Computed values

r²SCAN gives Sr2RhIrZn6 [R-3m] a plasma frequency of 3.52 eV, a rms Fermi velocity of 5.77 ×10⁵ m/s, a resistivity times mean free path of 23.7 ×10⁻¹⁶ Ω m², a lowest plasma frequency of 3.23 eV, a highest plasma frequency of 4.03 eV and a resistivity times mean free path along best axis of 18.5 ×10⁻¹⁶ Ω m². r2SCAN+rVV10 predicts that Ge2Sb2Se5 [P-3m1] has a bulk modulus of 39 GPa. HSE06 gives KCuThSe2S [Cmcm] a calculated least direct gap of 2.64 eV, a calculated band gap with spin-orbit coupling of 2.51 eV and a calculated least direct gap with spin-orbit coupling of 2.64 eV. phonons at Γ and the response to a field (r2SCAN) gives Li2MgGeO4 [Pc] a static permittivity, as AMSET was given it of 6.0 and a polar phonon's effective energy of 83 meV. r²SCAN gives Y8P3NTe4 [R-3m] a states at the Fermi level per eV per atom of its element (Y 4d) of 0.61, a states at the Fermi level per eV per atom of its element (P 3p) of 0.064, a states at the Fermi level per eV per atom of its element (N 2p) of 0.053, a states at the Fermi level per eV per atom of its element (Te 5s) of 0.005 and a states at the Fermi level per eV per atom of its element (Te 5p) of 0.083. r2SCAN+rVV10 with HSE06 band edges gives ZnSnSb2 (110) grown on InGaSb2 (112) [zincblende (110)], fit 2 (remark: not checked against measurements) a valence offset (film less substrate) of -0.03 eV and a conduction offset (film less substrate) of 0.22 eV. r²SCAN gives PtInTeO6 [P42nm] a calculated band gap of 0.0 eV. r2SCAN+U gives Na3VSiO4(BO3) [P21/m] an energy above hull of 40 meV/atom and a density of 2.99 g/cm³. HSE06 predicts that K4MnO4 [P-1] has a calculated band gap of 2.4 eV. r2SCAN+rVV10 with HSE06 band edges gives Cu (001)/wolframite-structured ZnWO4 (010) an electron barrier of 0.564 eV. HSE06 predicts that Tl2AgCo3F12 [R-3m] has a calculated least direct gap of 2.60 eV and a calculated band gap with spin-orbit coupling of 2.45 eV. WC gives the (001) PdAsS surface [P213] (11.8 Å film) a surface electron affinity of 5.1 eV. Experimentally, CsI (Pm-3m) has a shear modulus of 7.1 GPa (cubic, polycrystal, 293 K), a Young's modulus of 18 GPa, a Poisson's ratio of 0.265 (isotropic value compiled from measured elastic data), a C11 of 24.5 GPa (CsCl type, single crystal, 298 K) and a C12 of 6.59 GPa (CsCl type, single crystal, 286 K, adiabatic). revPBE predicts that B2 CsI has an isotropic shear modulus of 3.31 GPa, an isotropic Young's modulus of 8.56 GPa, an isotropic Poisson's ratio of 0.295, an elastic constant C11 of 17.5 GPa, an elastic constant C12 of 1.7 GPa and an elastic constant C13 of 1.7 GPa. r2SCAN, from the optical spectrum gives AlTi4Si2N8 [R3m] a plasma energy of the free electrons of 3.66 eV. r2SCAN+rVV10 predicts that TlCuHgSe2 [P2/c] has a field gradient Vzz (Se) of 15.5 ×10²¹ V/m² and a field gradient's asymmetry (Se) of 0.45. r2SCAN with HSE06 band edges predicts that vanadium replacing Zn in ZnBe2Se3 [Cc] (in the growth that favours it most) has a formation energy with Fermi level in mid gap of 1.40 eV. PET-OMat-S (machine-learned potential) predicts that CoCuSn4 [P4/mmm] has a volume of 21 Å³/atom. optPBE-vdW gives Fe5Co4Ni [P4/m] (remark: doubtful: it includes the strain energy of another functional's geometry) a formation energy of 0.0 eV/atom. r2SCAN with spin–orbit coupling predicts that BaAgVS4 [P21/m] has a r2SCAN gap with the coupling of 1.12 eV. r²SCAN predicts that FeAuSb4 [P21/c] has an electrons per atom (filled shells, Fe 3d) of 6.8, a band centre from the Fermi level (filled shells, Fe 3d) of -2.28 eV, an electrons per atom (filled shells, Au 5d) of 9.5, a band centre from the Fermi level (filled shells, Au 5d) of -5.31 eV, an electrons per atom (filled shells, Sb 5s) of 1.8 and a band centre from the Fermi level (filled shells, Sb 5s) of -9.29 eV. r²SCAN predicts that Pr2Cr3Co14 [R-3m] has a density of 8.18 g/cm³. PBEsol with spin–orbit coupling predicts that Hf3C2N [P-3m1] has an electron phonon coupling lambda of 0.28, a three lowest branches share of lambda of 13 %, a superconducting temperature of 0.00 K, a superconducting temperature anisotropic of 0.00 K, a Sommerfeld coefficient with phonon enhancement of 2.9 mJ/(K² mol of formula units) and a states of both spins at Fermi level of 0.16 per eV per atom. r2SCAN+rVV10 predicts that Pt2SnTe3 [P-3m1] has an interband ε2 (0.5 eV) of 67, an interband ε2 (0.75 eV) of 56, an interband ε2 (1 eV) of 45, an interband ε2 (1.25 eV) of 29, an interband ε2 (1.5 eV) of 25 and an interband ε2 (2 eV) of 22. r2SCAN shifted to the HSE06 gap gives Cs2KInH6 [Fm-3m] a refractive index at long wavelengths of 1.83, an electronic permittivity of 3.37, a refractive index at 589 nm of 1.89, a Abbe number of 20, an onset of direct absorption at 1 per μm of 4.25 eV and a calculated onset above band gap of 1.25 eV. r2SCAN+U predicts that Mn4O7F [P21] has a states at the Fermi level per eV per atom of its element (Mn 3d) of 0.12, a states at the Fermi level per eV per atom of its element (O 2p) of 0.052 and a states at the Fermi level per eV per atom of its element (F 2p) of 0.026. r²SCAN predicts that CaSbAsO6 [P-31c] (at 300 K) has a median speed (heat carriers along the best direction) of 2.9 km/s and a median lifetime (heat carriers along the best direction) of 12 ps. r2SCAN+U predicts that layered LiCoO2 [R-3m] (at 600 K) has a frequency below which heat is carried in 100 nm grains (50%) of 211 cm-1 and a frequency below which heat is carried in 100 nm grains (90%) of 346 cm-1. r²SCAN gives LaPdIn2 [Cmcm] a shear modulus of 25 GPa and a Young's modulus of 67 GPa. r²SCAN gives La2Ni3Si6 [Cmmm] a shear modulus of 83.1 GPa, a Young's modulus of 204 GPa, a Poisson ratio of 0.23, a density of 5.68 g/cm³, a hydrostatic bulk modulus of 124 GPa and a universal anisotropy index of 0.18. r²SCAN predicts that ThTc2Si2 [I4/mmm] has an interband ε2 (0.5 eV) of 63, an interband ε2 (0.75 eV) of 38, an interband ε2 (1 eV) of 23, an interband ε2 (1.25 eV) of 18, an interband ε2 (1.5 eV) of 13 and an interband ε2 (2 eV) of 12. r²SCAN gives KZnB3O6 [P-1] an electron Frohlich coupling of 2.71, an electron polaron binding of 172 meV, an electron polaron mass of 1.0 m_e and a mean longitudinal polar phonon of 61 meV. r2SCAN+rVV10 gives a TaS2 (0001)/Cu2CdSnS4 (001) junction a shortest distance across of 2.27 Å and an interface dipole of 0.957 eV.